Computed values

According to r2SCAN, averaged at 300 K, Zn3WN4 in Pmn21 has an average hole effective mass of 1.55 m0.
According to HSE06, KAgF2 in R-3m has a calculated E_g^dir of 3.83 eV.
At the r2SCAN level, RaGaGe3H in R3m shows a crystal density of 6.22 g/cm³, a cohesive energy E_c of 3.31 eV per atom and a density of states at the Fermi energy of 0.012 per eV per atom.
At the r2SCAN level, MnSeO3 in Pnma shows a magnetic moment per atom of 0.00 μB per atom.
According to r2SCAN, La2CeO5 in R-3m has a crystal density of 6.76 g/cm³, an energy above the lowest-energy combination of other phases of 10 meV/atom and a cohesive energy E_c of 6.94 eV per atom.
Experimentally, BiOCl (P4/nmm) has a band gap of 3.2 eV (indirect). According to DD-RSH-CAM with spin-orbit coupling, bismoclite (BiOCl) in P4/nmm has a calculated bandgap energy of 3.91 eV.
According to LDA, a neutral Ga antisite on the In site (Ga_In) (site 2 of 2) in In2GaAs3 in P3m1 (24-atom cell, chemical potentials of the pure elements) (remark: doubtful: it includes the strain energy of another functional's geometry) has a defect formation energy of -0.11 eV.
In the lab, Li2SnS3 (C2/c) shows a band gap of 2.38 eV and a density of 3.507 g/cm³ (monoclinic, X-ray density). According to HSE06+D3, Li2SnS3 in C2/c has a calculated E_g^dir of 2.34 eV, a crystal density of 3.75 g/cm³ and an energy above the lowest-energy combination of other phases of -35 meV/atom.
At the PBE level, Sc4Ni3Al5 in Pm shows an average volume per atom of 16.9 Å³ per atom.
At the r2SCAN level, K2CdO2 in Pbcn shows a magnetic moment per atom of 0.00 μB per atom.
At the RPBE level, the LaRh2Ga2 (112) surface in P4/nmm shows a ΔE_CH3* (RPBE) of 0.79 eV, a DFT-RPBE adsorption energy E_ads of C of 2.39 eV and a RPBE adsorption energy difference ΔE_C − ΔE_CH3 of 1.60 eV.
At the r2SCAN level, ReNiB in Pnma (spin polarisation off) shows a crystal density of 14.23 g/cm³, a cohesive energy E_c of 6.38 eV per atom and a density of states at the Fermi energy of 0.46 per eV per atom.
At the HSE06 level, Ag2HgSiS4 in I-42m shows a calculated bandgap energy of 1.53 eV.
According to LDA, a two-dimensional crystal of GaSe in P-6m2 (1-layer slab) has a cleaving energy of 0.15 J m-2.
At the r2SCAN+rVV10 level, RaAl2Se4 in I422 shows a calculated bandgap energy of 3.57 eV.
According to r2SCAN, of the electrons alone, at long wavelengths, ScTiNbO6 in P42nm has an index of refraction of 2.419 and a refractive index anisotropy (Δn) of 0.139.
In experiments on NdRuSi (P4/nmm), the volume is 19.98 Å³/atom (diffraction). According to r2SCAN, NdRuSi in P4/nmm has an average volume per atom of 20.6 Å³ per atom.
Experiment gives AgBiTe2 (room-temperature phase, hexagonal) a density of 8.3 g/cm³ (298 K, not thermodynamically stable, X-ray). At the r2SCAN+rVV10 level, AgBiTe2 in P21/m shows a crystal density of 7.56 g/cm³ and a cohesive energy E_c of 2.85 eV per atom.
At the PBEsol level, VZn3 in Pm-3m (at 4 GPa) shows an electronic density of states near the Fermi level (within about 0.2 eV) of 0.461 states/eV per atom, a mean Fermi speed of 3.810 10⁵ m/s, a shear modulus (VRH average) of 81.93 GPa, a Hill Young's modulus E_H of 208.7 GPa, an elastic stiffness c11 of 225.8 GPa and an elastic stiffness c12 of 117.8 GPa.
According to PBE, AlB2-type YB2 in P6/mmm has a lowest ω_opt(Γ) (< 0 if imaginary) of 347.3 cm^-1.
According to LDA, Ti2Cd in I4/mmm has an electronic density of states near the Fermi level (within about 0.2 eV) of 0.678 states/eV per atom and a mean Fermi speed of 2.907 10⁵ m/s.
According to r2SCAN, hcp Hf (+3% shear deformation between [0001] and [11-20]) has an electronic density of states near the Fermi level (within about 0.2 eV) of 0.682 states/eV per atom, a polarization-averaged intraband plasma energy of 4.248 eV, a ρ_0λ averaged over transport directions of 14.08 10⁻¹⁶ Ω m², a strain-induced change in total energy of 3.730 meV/atom and a tangential stress of 1.806 GPa.
At the r2SCAN level, Zr3Ru3As4 in I-43d shows a magnetic moment per atom of 0.00 μB per atom.
At the r2SCAN level, TcRh2 in P63/mmc shows a r2SCAN square-wire resistivity ρ (w = 8 nm, T = 300 K) of 12.6 micro-ohm cm.
According to r2SCAN, cubic perovskite MgCoH3 has an average volume per atom of 7.2 Å³ per atom.
According to r2SCAN+rVV10, K2PbGeH6 in Pm has a crystal density of 3.42 g/cm³, an energy above the lowest-energy combination of other phases of 49 meV/atom and a cohesive energy E_c of 2.42 eV per atom.
According to r2SCAN, K3AuSe2 in R-3c has an ε_∞ of 3.59.
According to r2SCAN+rVV10, CdI2-type NiTe2 has a current spin polarization P (majority minus minority) of 0.0 %, a √⟨v_F²⟩ of 6.34 10⁵ m/s, a lowest plasma frequency ω_p along any direction of 4.83 eV, a resistivity–MFP product of 14.0 10⁻¹⁶ Ω m², a ρλ along the best axis of 13.6 10⁻¹⁶ Ω m² and a resistivity times electron mean free path along the axis where the product is largest of 14.2 10⁻¹⁶ Ω m².
At the r2SCAN level, half-Heusler TiIrSb shows a crystal density of 10.39 g/cm³, an energy above the lowest-energy combination of other phases of -228 meV/atom and a cohesive energy E_c of 5.70 eV per atom.
At the r2SCAN+rVV10 level, LiMo2S4F in P3m1 shows a magnetic moment per atom of 0.00 μB per atom.
According to r2SCAN, Mg3V2O8 in Cmce has a negative of the reaction energy with ice of 0.11 eV per molecule.
At the r2SCAN level, Os2BeSi in P4/mmm shows a magnetic moment per atom of 0.00 μB per atom.